Calculated properties

tetragonal Au5AgP (space group No. 123) by r2SCAN → atomic volume 17.9 A^3/atom
tetragonal Nb3TaSe2 (space group No. 99), biaxial ε∥ = +3%, (001) plane by vdW-DF-cx → atomic volume 19.1 A^3/atom
3C-carborundum (space group No. 216), biaxial ε∥ = +1%, (111) plane by GFN1-xTB (tight binding) → atomic volume 11.5 A^3/atom [experimental value: unstrained SiC (F-43m): volume = 10.35 Å³/atom (diffraction)]
monoclinic Be2AcSmO5 (space group No. 9) by r2SCAN → atomic volume 11.5 A^3/atom
triclinic HgI7 (space group No. 2) by r2SCAN+rVV10 → atomic volume 40.6 A^3/atom
orthorhombic Al3Ga2AgTi2 (space group No. 47) by r2SCAN → atomic volume 15.6 A^3/atom
WTi3C4 (space group Amm2) by r2SCAN → atomic volume 13.0 A^3/atom
Zr8LiPdAg2 (space group I4/mmm) by PET-OMat-S (machine-learned potential) → atomic volume 20.9 A^3/atom
Pb2CaB2Se6 (space group C2/m) by PET-OMat-S (machine-learned potential) → atomic volume 28.3 A^3/atom
Ti2W2Cu3 (space group P3m1) by r2SCAN → atomic volume 14.0 A^3/atom
tetragonal lanthanum cobalt phosphide oxide (space group No. 129) by r2SCAN → atomic volume 16.4 A^3/atom
triclinic C9H13CuN4S4 (space group No. 2) by r2SCAN+rVV10 → atomic volume 10.8 A^3/atom